First-principles data

compound; symmetry; system; functional; remark; result; lab value
zircon-type O₄SiZr; -; N_O-P_Si complex; HSE06; "N_O–P_Si(+6) may not be converged; N_O(+5) can rearrange into a lower defect; N_O(+5) may not be converged; the host may rearrange around N_O(+5)"; E_bind (> 0 is attractive) for N_O⁵⁺ + P_Si⁺ ⇌ (N_O-P_Si)⁶⁺ -2.23 eV; -
Ge₄Y₅; Cmce; -; r2SCAN; -; "average self-force constant of Y 100 N/m; average self-force constant of Ge 91 N/m"; -
B₂₄Sr₃Y; Pmmm; -; r2SCAN; -; "450 nm reflectance 30 %; 550 nm reflectance 25 %; 633 nm reflectance 20 %; 650 nm reflectance 19 %"; -
GaIrSe₃; Pnma; -; HSE06; -; "calculated minimum vertical gap between the valence and conduction bands 2.36 eV; calculated SOC-corrected band gap 2.23 eV; calculated SOC-corrected minimum direct gap 2.25 eV"; -
Fd-3m LaRu2(110) on F-43m AlP(110); -; -; r2SCAN+rVV10 with HSE06 band edges; this method failed a lab check: a barrier's change between two metals on one substrate; "Schottky barrier Φn 0.72 eV; Schottky barrier Φp 1.55 eV"; -
TaCrB4; P6/mmm; -; r2SCAN; -; "real permittivity ε′ at 633 nm -6.0; imaginary part of the dielectric function at 633 nm 28"; -
LaSi on amorphous HfO2; -; -; r2SCAN; "a learned potential made the glass; this method failed a lab check: effective work function on HfO₂"; gate electrode EWF 3.37 eV; -
zinc blende MgTe; -; -; DD-r2SCANH with spin-orbit coupling; -; calculated E_gap 3.85 eV; band gap = 3.6 eV
Co(0001) on top of δ-MoN-type MoN(101̄1); -; -; r2SCAN+rVV10; this method failed its lab check; "separation work 3.42 J/m²; work of adhesion (capped at twice the metal surface energy) 3.42 J/m²; contact angle 70 deg"; -
VNi; P4/nmm; -; HSE06; -; calculated E_gap 0.00 eV; -
KN₇P₄; Pnma; -; r2SCAN; -; mean energy of the longitudinal polar phonons 86 meV; -
Bi2SiO5; Cmc21; O vacancy, site 8b at 0.25 0.49 0.22, in the growth that favours it most; r2SCAN with HSE06 band edges; further charges may be stable; midgap formation energy 0.51 eV; -
BiCuO2; Immm; -; r2SCAN shifted to the HSE06 gap; -; "calculated absorption threshold measured from the band-gap energy 0.41 eV; direct absorption onset at α = 10 μm⁻¹ 3.04 eV; α_direct at λ = 589 nm 1.2 per μm; η_max of an ideal 0.5 μm thick solar cell (direct transitions only) 19.8 %"; -
SiTe2; P-3m1; -; vdW-DF-cx; -; atomic volume 26.8 Å^3/atom; -
BiCuSe₂(100) surface; Pnma; terminated by Se over Se and Bi; r2SCAN+rVV10; -; "energy of the lowest unoccupied surface state below the CBM 0.47 eV; half the trace of the surface stress tensor (tensile positive) 1.3 N/m"; -
BiLaLi; P6₃/mmc; -; r2SCAN+rVV10; -; "Vzz at the Li nucleus 0.12 ×10²¹ V/m²; electric field gradient asymmetry η at the lithium nucleus 0.00; Li quadrupolar coupling constant CQ (absolute value) 0.115 MHz; position of the highest-frequency peak in the lithium NQR spectrum 0.057 MHz; Vzz at the La nucleus -4.95 ×10²¹ V/m²; electric field gradient asymmetry η at the lanthanum nucleus 0.00"; -